Simulation summary

compound & symmetry & system & functional & remark & result & measured \\
\hline
NaSbTe₂ & Cc & - & hybrid DFT (HSE06) & - & calculated band gap E_g 0.8 eV & NaSbTe2 (alloy, Fm-3m): band gap 0.47 eV \\
AcNi₂ & Fd-3m & - & DFT (r2SCAN) & - & magnetization M 0.0 Bohr magnetons per atom & - \\
ThTa₇N₂ & P4/mmm & - & DFT (r2SCAN) & - & average volume per atom 17 Å^3/atom & - \\
AuIn2 & Fm-3m & - & DFT-PBE & without LO-TO splitting & ω_max(Γ) 106 cm-1 & - \\
MgTi2CN2 & Immm & - & DFT (r2SCAN) & - & magnetization M 0.0 Bohr magnetons per atom & - \\
Ca₂BiCl & R-3m & gap: own, wavelength: 589, thickness: 500 & r2SCAN+rVV10 with independent particles and r2SCAN+rVV10's gap, where absorption reaches 1 per μm & - & photon energy at which the absorption coefficient reaches 1 μm⁻¹ 1.04 eV & - \\
B₂NP & P3m1 & +0.75% equibiaxial strain in (0001) & DFT-PBE & - & m_e* 0.42 m₀ & - \\
Na₂AgFeF₆ & Fm-3m & - & r2SCAN+U & - & average volume per atom 15 Å^3/atom & - \\